{"compound": "TaTi2ScN4", "space_group": "No. 10", "method": "HSE06", "calculated bandgap energy [eV]": 0.0}
{"compound": "Ru7Co", "space_group": "No. 187", "method": "r2SCAN", "Drude plasma energy ħΩ_p [eV]": 4.81, "RMS Fermi velocity [×10⁵ m/s]": 3.43, "bulk resistivity × electron mean free path [×10⁻¹⁶ Ω m²]": 7.87, "minimum plasma energy ħω_p [eV]": 4.75, "max. plasma freq. [eV]": 4.94, "ρλ along the most favorable axis [×10⁻¹⁶ Ω m²]": 7.01}
{"compound": "GaPt5P", "space_group": "No. 123", "system": "n-type carriers", "method": "HSE06+SOC", "Seebeck coefficient S at T = 900 K and doping concentration 1e+18 cm⁻³ [μV K⁻¹]": 2, "Seebeck coefficient S at T = 900 K and doping concentration 1e+19 cm⁻³ [μV K⁻¹]": 2, "Seebeck coefficient S at T = 900 K and doping concentration 1e+20 cm⁻³ [μV K⁻¹]": 1, "Seebeck coefficient S at T = 900 K and doping concentration 1e+21 cm⁻³ [μV K⁻¹]": -12}
{"compound": "Fm-3m Al(100) on F-43m SiC(110)", "method": "r2SCAN+rVV10", "shortest interatomic distance across the interface [angstrom]": 2.00, "potential step due to the interface dipole [eV]": -0.600}
{"compound": "TiZr2Pb3O9", "space_group": "No. 156", "method": "r2SCAN", "NLO coefficient d_powder [pm/V]": 6.84, "d_max for E(2ω) ∥ E(ω) [pm/V]": 11.5, "Miller's delta [pm/V]": 0.059}
{"compound": "johachidolite AlCaB3O7", "system": "(110) facet, half a plane of BO termination above O", "method": "r2SCAN", "occupied surface-state energy relative to the VBM [eV]": 0.86, "average surface stress (fxx + fyy)/2 (positive in tension) [N/m]": 0.1}
{"compound": "Rh5Ca2GeSi2", "space_group": "No. 127", "method": "r2SCAN", "absolute value of the nuclear quadrupole coupling constant of germanium [MHz]": 30.2, "highest NQR transition frequency for Ge [MHz]": 5.03, "zz component of the Si electric-field-gradient tensor in its principal axis system [×10²¹ V/m²]": -1.43, "silicon electric field gradient (EFG) asymmetry parameter": 0.40}
{"compound": "Th2S3", "space_group": "Pnma", "method": "PBE", "formation energy from the elements [eV per atom]": -2.0, "expt.": "formation enthalpy -2.2464 eV/atom (298 K)"}
{"compound": "Sn2Cu", "space_group": "No. 225", "method": "r2SCAN", "dNN(Cu–Sn) [angstrom]": 2.78}
{"compound": "SrGaTaO5", "space_group": "C2/c", "system": "Pm on Sr's site", "method": "r2SCAN with HSE06 band edges", "remark": "further charges may be stable", "zero-phonon transition energy for hole capture by the q = 0 defect [eV]": 4.79, "relaxation energy E_rel (hole capture, initial charge 0) [eV]": 0.83, "average vibrational quantum for hole capture by a center of charge 0 [meV]": 87, "Huang–Rhys factor (lower bound) for hole capture in the 0 charge state": 9.6, "ΔEb (classical, nonradiative hole capture, q = 0) [eV]": 4.69, "luminescence peak if a centre of charge 0 captures a hole radiatively [eV]": 3.96}
{"compound": "La2STeH2", "space_group": "No. 164", "system": "+2% [1-100] uniaxial strain", "method": "PBEsol", "ΔE vs. the undeformed cell [meV atom⁻¹]": 2.939, "σ (uniaxial, tension positive) [GPa]": 2.397}
{"compound": "AlB2-type zirconium boride", "space_group": "No. 191", "method": "revTPSS", "volume per atom [Å3/atom]": 10, "expt.": "volume 10.18 Å³/atom (diffraction)"}
{"compound": "Co2U3Ge7", "space_group": "No. 65", "method": "r2SCAN", "per-atom electron population of the occupied U(6d) states": 2.8, "centroid of the occupied U 6d PDOS (EF = 0) [eV]": -3.55, "per-atom electron population of the occupied U(5f) states": 3.0, "centroid of the occupied U 5f PDOS (EF = 0) [eV]": -0.77, "per-atom electron population of the occupied Co(3d) states": 8.0, "centroid of the occupied Co 3d PDOS (EF = 0) [eV]": -2.08}
{"compound": "SnGaCa", "space_group": "No. 194", "system": "n-type carriers", "method": "r2SCAN+SOC", "remark": "The undoped crystal's own electrons and holes change the coefficient by 10 μV/K or more up to 10²¹ per cm³ at 300 K, up to 10²¹ at 600 K and up to 10²¹ at 900 K, and the second set's often at heavier doping and lower temperature too. Those values hang on the overlap, and on giving electrons and holes the same relaxation time. r2SCAN can close a real gap. HSE06 gives these bands no gap", "Seebeck coefficient S at T = 300 K and doping concentration 1e+18 cm⁻³ [μV K⁻¹]": -13, "Seebeck coefficient S at T = 300 K and doping concentration 1e+19 cm⁻³ [μV K⁻¹]": -13, "Seebeck coefficient S at T = 300 K and doping concentration 1e+20 cm⁻³ [μV K⁻¹]": -17, "Seebeck coefficient S at T = 300 K and doping concentration 1e+21 cm⁻³ [μV K⁻¹]": -20}
{"compound": "LuB2/Si (100) metal-semiconductor junction", "method": "r2SCAN", "specific interfacial energy [J/m²]": 1.34}
{"compound": "RbBiS4C4N4", "space_group": "No. 18", "method": "r2SCAN shifted to the HSE06 gap", "long-wavelength refractive index": 2.08, "high-frequency dielectric constant ε∞": 4.33, "real refractive index (589 nm)": 2.20, "optical birefringence (λ → ∞)": 0.333, "Δn at 589 nm": 0.407, "reciprocal dispersive power": 12}
{"compound": "NbTiCaSrO6", "space_group": "No. 216", "method": "r2SCAN+U", "saturation magnetic polarisation Js [T]": 0.025, "spin polarization at EF [%]": 5}
{"compound": "Mg(OH)2 on MoSe2", "method": "r2SCAN+rVV10 with HSE06 band edges", "conduction band offset Ec(Mg(OH)2) − Ec(MoSe2) [eV]": 2.79}
{"compound": "YMg", "space_group": "No. 221", "system": "fixed MgLa cell", "method": "r2SCAN", "electronic DOS in a window of about ±0.2 eV centered on the Fermi energy [states/eV per atom]": 1.157, "mean Fermi velocity ⟨vF⟩ [10⁵ m/s]": 3.652, "G_VRH [GPa]": 22.50, "Hill-averaged Young's modulus [GPa]": 52.97, "stiffness matrix element C11 [GPa]": 42.26, "stiffness matrix element C12 [GPa]": 19.91, "expt.": "unstrained YMg (Pm-3m): shear modulus 26.8 GPa (Voigt average from measured stiffnesses), C11 53.3 GPa, C12 36.4 GPa"}
{"compound": "Al2Zn13", "space_group": "No. 166", "method": "r2SCAN", "bulk modulus B [GPa]": 74}
{"compound": "ZnRh2Ir", "space_group": "No. 119", "method": "PBEsol", "orientation-averaged ρλ product [10⁻¹⁶ Ω m²]": 10.22, "in-plane ρ0 × λ (⊥ c) [10⁻¹⁶ Ω m²]": 9.291, "ρ0 × λ (∥ c) [10⁻¹⁶ Ω m²]": 12.76, "Poisson's ratio (Voigt–Reuss–Hill average)": 0.310, "longitudinal wave velocity of the polycrystalline aggregate [km/s]": 5.433, "polycrystalline shear wave velocity [km/s]": 2.848}
{"compound": "wurtzite AlN", "space_group": "P63mc", "system": "Y on Al's site next to Zr on Al's site", "method": "r2SCAN", "association energy for Y_Al (q = 0) + Zr_Al (q = +1) ⇌ (Y_Al–Zr_Al) (q = +1) (positive if bound) [eV]": 0.00, "association energy for Y_Al (q = 0) + Zr_Al (q = 0) ⇌ (Y_Al–Zr_Al) (q = 0) (positive if bound) [eV]": 0.28, "association energy for Y_Al (q = 0) + Zr_Al (q = -1) ⇌ (Y_Al–Zr_Al) (q = -1) (positive if bound) [eV]": 0.61}
{"compound": "silver gallium ditelluride", "space_group": "No. 115", "method": "r2SCAN+rVV10", "energy above the convex hull [meV atom⁻¹]": 32, "cohesive energy of the solid [eV per atom]": 3.07, "ρ_calc [g/cm³]": 5.95, "SOC-corrected formation energy [eV per atom]": -0.262, "expt.": "AgGaTe2 (I-42d): cohesive energy 2.81 eV per atom (mass spectrometry), formation enthalpy -140.2 kJ/mol, or -0.3633 eV/atom; AgGaTe2 (chalcopyrite, I-42d): density 6.05 g/cm³ (X-ray)"}
{"compound": "Ca2Ni2Ge", "space_group": "C2/c", "method": "r2SCAN", "zz component of the Ca electric-field-gradient tensor in its principal axis system [×10²¹ V/m²]": 3.39, "calcium electric field gradient (EFG) asymmetry parameter": 0.79, "absolute value of the nuclear quadrupole coupling constant of calcium [MHz]": 3.34, "highest NQR transition frequency for Ca [MHz]": 0.669, "zz component of the Ni electric-field-gradient tensor in its principal axis system [×10²¹ V/m²]": 3.52, "nickel electric field gradient (EFG) asymmetry parameter": 0.91}
{"compound": "RbHPo", "space_group": "No. 38", "method": "r2SCAN+rVV10", "shortest H–H bond length [angstrom]": 0.75, "dNN(Rb–H) [angstrom]": 3.07, "shortest Po–Po bond length [angstrom]": 3.23}
{"compound": "RhNiCoNb", "space_group": "No. 47", "method": "r2SCAN+SOC", "μ₀M_spin [T]": 0.19}
{"compound": "rock-salt NiO (100) covered by tetragonal MnO2 (100)", "method": "r2SCAN+rVV10", "ideal work of separation (W_sep) [J/m²]": 1.54, "shortest interatomic distance across the interface [angstrom]": 1.94, "potential step due to the interface dipole [eV]": 2.49}
{"compound": "InMg3Ca2", "space_group": "No. 166", "method": "r2SCAN", "real part of the dielectric constant at a wavelength of 633 nm": -14, "dielectric loss factor ε″ at 633 nm wavelength": 10}
{"compound": "La2PtCu3Ga4", "space_group": "P-4m2", "method": "r2SCAN", "D(EF) [per eV per atom]": 0.60}
{"compound": "WYN2", "space_group": "No. 62", "method": "HSE06", "calculated bandgap energy [eV]": 0.0}
{"compound": "Cu4TiMg", "space_group": "No. 123", "method": "r2SCAN", "net magnetization [μB/atom]": 0.0}
{"compound": "ordered MgSn0.5Si0.5P2", "space_group": "No. 82", "method": "r2SCAN+rVV10", "bulk modulus B [GPa]": 72}